| Element | Ionization energy (eV) |
|---|---|
| potassium (K) | 4.34 |
| terbium (Tb) | 5.86 |
| chlorine (Cl) | 12.97 |
| astatine (At) | 9.32 |
| promethium (Pm) | 5.58 |
| Lr | 4.96 |